Crystal  Symmetry  System  Method  Result  experiment
Ti(SeO$_{3}$)$_{2}$  P2$_{1}$/c  -  HSE06  computed lowest direct bandgap 4.38 eV  -
B1 cadmium sulphide  -  -  GW (G₀W₀@r²SCAN)  computed lowest direct bandgap 2.80 eV; Z(VBM) 0.77; QP weight at the CBM 0.81; computed E$_{g}$^SOC 1.36 eV; computed smallest same-k valence-to-conduction gap with SOC 2.76 eV  CdS (P63mc): band gap 2.45 eV (298 K); CdS (phase not stated): band gap 2.4 eV (bulk macrocrystals)
LiPdO2  P-1  -  r2SCAN  computed lowest direct bandgap 0.56 eV  -
GdVO4  P4/nbm  -  HSE06  computed lowest direct bandgap 3.82 eV  -
RaGa$_{2}$As$_{2}$O$_{7}$  R32  -  HSE06  computed lowest direct bandgap 5.61 eV; computed E$_{g}$^SOC 5.47 eV; computed smallest same-k valence-to-conduction gap with SOC 5.60 eV  -
SnSi$_{2}$S$_{6}$  C2/c  -  HSE06  computed lowest direct bandgap 2.95 eV; computed E$_{g}$^SOC 2.73 eV; computed smallest same-k valence-to-conduction gap with SOC 2.95 eV  -
Sr$_{2}$MoO$_{4}$  Pbca  -  HSE06  computed lowest direct bandgap 1.45 eV  -
Cs$_{2}$GeSe$_{3}$  C2/m  -  HSE06  computed lowest direct bandgap 2.79 eV; computed E$_{g}$^SOC 2.66 eV  -
CoZr6Cl15  Im-3m  -  HSE06  computed lowest direct bandgap 1.85 eV; computed E$_{g}$^SOC 1.84 eV  -
C$_{12}$H$_{11}$NO$_{3}$  P-1  -  r²SCAN+rVV10  computed lowest direct bandgap 2.90 eV  -
Cs$_{2}$LaBiS$_{4}$  P2/m  -  HSE06  computed lowest direct bandgap 2.93 eV; computed E$_{g}$^SOC 2.09 eV; computed smallest same-k valence-to-conduction gap with SOC 2.38 eV  -
ThSiO4  P21/c  -  HSE06  computed lowest direct bandgap 7.03 eV  -
Sr$_{2}$TaN$_{3}$  C2/c  -  HSE06  computed lowest direct bandgap 3.58 eV; ρ$_{calc}$ 6.20 g/cc; decomposition energy (negative if stable) 12 meV per atom  -
C$_{10}$H$_{18}$CdO$_{9}$  C2/c  -  HSE06  computed lowest direct bandgap 5.16 eV; computed E$_{g}$^SOC 5.12 eV  -
Sr$_{4}$AlIrO$_{8}$  P2$_{1}$/c  -  HSE06  computed lowest direct bandgap 0.98 eV  -
Li2In2GeS6  Cc  on the r2SCAN structure  r²SCAN0  computed lowest direct bandgap 4.05 eV  optical gap 3.45 eV (at an unstated temperature)